Within r2SCAN meta-GGA, a Rb-for-Ba substitution (Rb_Ba) (site 2 of 2) in Ba3Zr2TiO9 in P-3m1 (1 in 9) is found to have a largest on-site spin moment of 0.052 μB.

Within r2SCAN meta-GGA, LiPd2VO4 in P4/nmm is found to have a largest on-site spin moment of 1.850 μB.

Within r2SCAN meta-GGA, the (10-10) face of Cu2FeAlO4 in P-3m1 (12.2 Å film) is found to have a largest on-site spin moment of 4.014 μB.

Mg6MnO8 in Fm-3m (-1% uniaxial strain along [001]) was studied in HSE06 hybrid DFT, where its largest on-site spin moment equals 2.975 μB.

The (010) surface of CaMnF6 in C2/m (11.4 Å film) was studied in r2SCAN meta-GGA (remark: doubtful: the result may have an error that comes from the set-up or the analysis), where its largest on-site spin moment equals 2.546 μB.

A Cr-for-Ta substitution (Cr_Ta) in tantala (Ta2O5) in Pmmn (6.25% Cr) was studied in GGA-PBEsol (remark: doubtful: differences from other cells or methods may come from unequal k-meshes, smearings or other settings), where its largest on-site spin moment equals 0.825 μB.

Within r2SCAN meta-GGA, rhombohedral BFO in R3c (+2% biaxial strain in the (11-20) plane) is found to have a largest on-site spin moment of 3.885 μB, a ΔE vs. the undeformed cell of 5.069 meV/atom and a mean in-plane stress σ∥ (positive = tensile) of 3.179 GPa. In experiments on BiFeO3 (R3c), the ordered moment is 3.9 μB (for Fe, give or take 0.2, including the spin that spreads onto neighbouring oxygen, at 5 K, by inelastic neutron scattering, on a single crystal).

MgNiP2O7 in C2 was studied in GAM, where its largest on-site spin moment equals 1.615 μB.

Within r2SCAN meta-GGA, TiMnO4 in P21/c is found to have a largest on-site spin moment of 2.555 μB.

Ba3CaRh2O9 in P-3m1 was studied in HSE06 hybrid DFT, where its largest on-site spin moment equals 1.024 μB.

Within PBEsol+SOC, Li2RuBr6 in R-3 is found to have a largest on-site spin moment of 1.293 μB and a max. abs. orbital moment on a single atom of 0.245 μB.

Ta2Nb2Mn3Fe in Pmm2 (4 + 4 superlattice) was studied in r2SCAN meta-GGA (remark: doubtful: differences from other cells or methods may come from unequal k-meshes, smearings or other settings), where its largest on-site spin moment equals 1.659 μB.